Computed values

| Formula | Symmetry | System | Functional | Remark | Result | experiment |
|---|---|---|---|---|---|---|
| carbon (C) | R-3m | nanosheet, thickness of 2 layers | rev-vdW-DF2 | - | cleavage energy 0.39 J/m² | - |
| silver iron sulfide (AgFeS2) | I-42d | - | r2SCAN+rVV10 | - | m*_DOS,e 1.37 m₀; electron effective mass in the lightest direction 0.95 m₀; heaviest principal electron mass 1.83 m₀; splitting between the lowest and next conduction bands at the conduction band minimum 0.30 eV; m*_DOS,h 1.65 m₀; lowest hole effective mass in any crystal direction 0.89 m₀ | - |
| ordered CaGeI0.5Cl2.5 | P-3m1 | - | HSE | - | calculated VBM–CBM gap 0.00 eV | - |
| HfZr2CN2 | I4mm | - | MACE-MPA-0 (machine-learned potential) | - | volume 12.2 Å³ per atom | - |
| Zr2TcOs | Fm-3m | wavelength: 633, thickness: 10 | r2SCAN, for the best-conducting or the mean polarisation | - | energy of the lowest-lying plasmon mode for the most conducting or the mean polarization 12.55 eV | - |
| tantalum disilicide (TaSi2) | I4/mmm | - | r2SCAN+rVV10 | - | E_f -0.40 eV per atom | TaSi2 (P6222): formation enthalpy = -0.411 eV/atom (298 K) |
| Y2Co2SnC | Immm | - | r²SCAN | - | calculated VBM–CBM gap 0.00 eV | - |
| CuInF6 | P-31c | - | r²SCAN | the magnetic order is undecided | net spin moment 0.00 μ_B/atom | - |
| GaAs grown in a hydrogen ambient (10^−3.5 bar, 1000 °C, anion share 0) with Ge at a doping level of 10^17.85 cm⁻³ and given a post-growth anneal at 350 °C | - | - | HSE (33% exact exchange) defect and phase energies in mass action | in holes, at the solubility limit | log10 of the doping limit per cubic centimeter 19.82 | - |
| Ba2AcAu3Si3 | P63/mmc | - | r2SCAN+rVV10 | - | net spin moment 0.00 μ_B/atom | - |
| CsMnBr3 | P63/mmc | - | r2SCAN+U+rVV10 | - | net spin moment 0.00 μ_B/atom | - |
| ordered Mg0.5Zn0.5O | P-4m2 | +0.8% (100) biaxial strain | PW91 | - | electron band mass 0.25 m₀ | - |
| Ba2YCuO5 | Cmcm | - | r²SCAN | - | net spin moment 0.00 μ_B/atom | - |
| PbMgSSe | P4/mmm | - | SevenNet-l3i5 (machine-learned potential) | - | Voigt–Reuss–Hill shear modulus 29.71 GPa; VRH Young's modulus 76.12 GPa; single-crystal elastic constant C11 94.88 GPa; single-crystal elastic constant C12 54.34 GPa; single-crystal elastic constant C13 24.43 GPa; single-crystal elastic constant C33 125.2 GPa | - |
| chalcopyrite lithium aluminum telluride | - | - | r2SCAN+rVV10 | - | static ε_r 7.6 | - |
| BiRhO3 | Pnma | - | G0W0 with spin-orbit coupling | - | calculated VBM–CBM gap 1.19 eV | band gap = 1.3 eV (powder, diffuse reflectance) |